Simulation summary

C$_{18}$H$_{30}$N$_{4}$S$_{2}$ (P$\bar{1}$) by r2SCAN+rVV10 → cell volume per atom 9.0 A^3/atom
NaBaAlH$_{6}$ (P2$_{1}$/c) by r2SCAN → cell volume per atom 13.0 A^3/atom
LaIr (Pnma) by r2SCAN → cell volume per atom 24.0 A^3/atom
Ta4AlC3 (P63/mmc) by r2SCAN+rVV10 → cell volume per atom 12.7 A^3/atom; vs measured: volume 12.64 Å³/atom (293 K, diffraction)
HfCoNiSi$_{3}$ (R3m), biaxial ε$_{∥}$ = +0.5%, (0001) plane by r2SCAN → cell volume per atom 14.5 A^3/atom
Ti6BeGe2 (P-62m) by r2SCAN → cell volume per atom 15.7 A^3/atom
Y$_{6}$SnAs$_{2}$S$_{3}$ (C2/m) by r2SCAN → cell volume per atom 23.9 A^3/atom
tetradymite-type Bi2Te2Se (R-3m), +4.5% uniaxial strain along [11-20] by PET-MAD-S 1.6+D3(BJ) (machine-learned potential) → cell volume per atom 32.9 A^3/atom
BeZnTe$_{2}$ (I$\bar{4}$2d) by MACE-MPA-0 (machine-learned potential) → cell volume per atom 26.2 A^3/atom
Rh$_{2}$MnAl (P4/mmm) by r2SCAN → cell volume per atom 13.6 A^3/atom
δ-NbNi$_{3}$ by B3LYP → cell volume per atom 12.4 A^3/atom; vs measured: volume 12.32 Å³/atom (diffraction)
LaCuZr$_{2}$N$_{4}$ (Cmcm) by r2SCAN → cell volume per atom 12.9 A^3/atom
B2 NiTi (Pm-3m), at 8 GPa by r2SCAN-L → cell volume per atom 12.9 A^3/atom; vs measured: NiTi (P21/m) at ambient pressure: volume 13.73 Å³/atom (diffraction)
TaNbNi$_{2}$Al$_{4}$ (Cm) by r2SCAN → cell volume per atom 14.5 A^3/atom
SiC (Imm2), biaxial ε$_{∥}$ = -0.8%, (100) plane by r2SCAN → cell volume per atom 10.7 A^3/atom; vs measured: unstrained SiC (R3m): volume 10.36 Å³/atom (diffraction)
RaSrCuO3 (C2/m) by r2SCAN → cell volume per atom 16.4 A^3/atom